With r2SCAN, we obtain for rhombohedral AuInO2 in R-3m, No. 166 a V/N of 14.8 Å^3/atom.
Calculations on rhombohedral SrHf(BO3)2 in R-3, No. 148 with r2SCAN yield a V/N of 12.1 Å^3/atom.
With HSE06, we obtain for ZnO2 in Pa-3 (-3% uniaxial strain along [111]) a V/N of 9.7 Å^3/atom.
With r2SCAN+rVV10, we obtain for triclinic C14H10N8S2 in P-1, No. 2 a V/N of 10.7 Å^3/atom.
Calculations on orthorhombic Pb2AsP in Amm2, No. 38 with PBEsol yield a V/N of 25.6 Å^3/atom.
With r2SCAN, we obtain for monoclinic Li4Ca3Sn2N6 in C2/m, No. 12 a V/N of 13.5 Å^3/atom.
Calculations on tetragonal GaIr2O6 in P-42_1m, No. 113 with r2SCAN yield a V/N of 10.4 Å^3/atom.
Calculations on V6Ga2N in P-3m1 with r2SCAN yield a V/N of 12.6 Å^3/atom.
With PBEsol, we obtain for monoclinic Mg2HgZnS4 in Cm, No. 8 a V/N of 22.3 Å^3/atom.
Calculations on orthorhombic Ba2YCu3O7 with optB86b-vdW yield a V/N of 13.2 Å^3/atom. In experiments on it, the volume is 13.24 Å³/atom (diffraction).
Calculations on cubic Cu3AsS4 in P-43m, No. 215 (at 0.5 GPa) with r2SCAN yield a V/N of 18.1 Å^3/atom. Experiment gives Cu3AsS4 (Pmn21) at ambient pressure a volume of 18.27 Å³/atom (diffraction).
Calculations on trigonal Bi4As2Se3 in P-3m1, No. 164 (-0.75% uniaxial strain along [1-100]) with r2SCAN+D3(BJ) yield a V/N of 27.8 Å^3/atom.